With r²SCAN with independent particles and r²SCAN's gap, we obtain for KGa3 (space group I-4m2, No. 119) an IPA optical dielectric constant of 27.07 and a spread in the absorption edge across light polarizations of 0.15 eV.
With DFT (r2SCAN), we obtain for Hg(OH)F (space group Pmn21) an ε_∞ (r2SCAN) of 4.18.
Calculations on neutral interstitial B in body-centered cubic Nb (32-atom cell) with DFT (PBE) yield a maximum host-atom displacement of 0.466 Å.
With Boltzmann equation in PET-MAD, on a structure that the potential relaxed and DFT didn't, we obtain for Cs2Cu2TiTe4 (space group C222) (temperature: 300) an average κ_L at 300 K (MLIP, BTE) of 0.94 W/m-K, a largest eigenvalue of the κ_l tensor at 300 K (MLIP + BTE) of 1.13 W/m-K, a κ_L along the lowest-κ direction at 300 K (MLIP, BTE) of 0.67 W/m-K, an anisotropy factor κ_lat(max)/κ_lat(min) at T = 300 K from the BTE with MLIP force constants of 1.70, a directionally averaged lattice thermal conductivity κ_L of the isotopically pure crystal at 300 K from the phonon BTE with an ML potential of 0.95 W/m-K and an average fractional linewidth Γ/ω at T = 300 K from the phonon BTE with an ML potential of 2.2 %.
With DFT (r2SCAN), we obtain for Ta4VC5 (space group I4/m) a largest atom-resolved magnetic moment of 1.14 μ_B, a spontaneous magnetization of 0.00 T and a magnitude of the spin polarization at the Fermi level of 0.0 %.
Calculations on PtCu2 (space group Immm, No. 71) with DFT (PBEsol) yield a bulk modulus B_0 of 203 GPa.
Calculations on GaAs, doped with 10^18.85 cm⁻³ Be, grown at 900 °C with anion share 0.5 with VASP (PBEsol with hybrid band edges) yield a log10 p (cm^-3) of 18.85, an E_A − E_V of 0.0202 eV, a log₁₀ of the charge carried by compensating defects in e per cm³ of 15.48 and a dopant chemical potential relative to saturation of -0.622 eV.
Calculations on calcite CaCO3 (space group R-3c) with DFT (PBEsol) yield a hole effective mass (harmonic mean over directions) of 2.456 m0.
Measurements on LiNbO3 (R3c) find a volume of 10.63 Å³/atom (293 K, diffraction). Calculations on rhombohedral LiNbO3 (space group R3c, No. 161) with PBE0 yield a volume per atom of 11 A^3/atom.
With DFT (r2SCAN), we obtain for LiGa (space group Fd-3m, No. 227) a lowest zone-center optical phonon frequency (negative if imaginary) of 179.7 1/cm.
In the lab, TiN (Fm-3m) at ambient pressure shows a volume of 9.51 Å³/atom (diffraction). With GFN1-xTB (tight binding), we obtain for osbornite (TiN) (at 10 GPa) a volume per atom of 9 A^3/atom.
Calculations on KTa2S4 (space group Pmm2, No. 25) with r²SCAN+rVV10 yield a volume per atom of 22 A^3/atom.